NaAl2H7 (space group Imma)
functional: DFT (r2SCAN)
computed electronic band gap: 3.4 eV

orthorhombic SiS₂, +2.4% uniaxial strain along [100]
functional: PBEsol+D3
mean atomic volume: 23 Å³/atom
experiment: unstrained SiS2 (Ibam): volume = 24.96 Å³/atom (diffraction)

Ni9Pt2Mn (space group P4/mmm)
functional: MACE-MPA-0 (machine-learned potential)
lowest ω_opt(Γ) (< 0 if imaginary): 80.86 1/cm

rock-salt NaCl (space group Fm-3m)
functional: DFT (r2SCAN)
mean atomic volume: 22 Å³/atom
experiment: volume = 22.19 Å³/atom (diffraction)

K2WO4 (space group C2/m)
functional: r²SCAN+rVV10
crystallographic density Dx: 4.36 g/cm³
decomposition energy ΔEd (compound minus competing phases): -88 meV/atom
cohesive energy: 5.48 eV atom⁻¹
experiment: density = 4.208 g/cm³ (monoclinic)

LiAgAs₂Te₄ (space group #12)
functional: r²SCAN, of the electrons alone, at long wavelengths
birefringence: 1.182
optical refractive index: 4.780

graphite (C) (space group P63/mmc), at 4 GPa
functional: rev-vdW-DF2
mean atomic volume: 8 Å³/atom
experiment: C (P63/mmc) at ambient pressure: volume = 8.82 Å³/atom (diffraction)

ZnAl2Se4 (space group Pmm2), gap: HSE06, wavelength: 589, thickness: 500
functional: an independent-particle absorption spectrum (r²SCAN, shifted to HSE06's gap)
computed absorption onset offset E_onset − Eg: 0.95 eV
real refractive index (589 nm): 2.53
birefringence value (Δn) at λ = 589 nm: 0.028

Nb, at 20 GPa
functional: DFT-LDA
mean atomic volume: 16 Å³/atom
experiment: Nb (Im-3m) at ambient pressure: volume = 18.56 Å³/atom (diffraction)

NaCl-type LaTe
functional: rSCAN
N(E) within ~0.4 eV of EF: 0.600 states/eV per atom

hcp Mg
functional: RPBE
N(E) within ~0.4 eV of EF: 0.395 states/eV per atom

Sr₂ScO₃Cl (space group #129)
functional: r²SCAN+rVV10
magnetic moment per atom: 0.0 μB/atom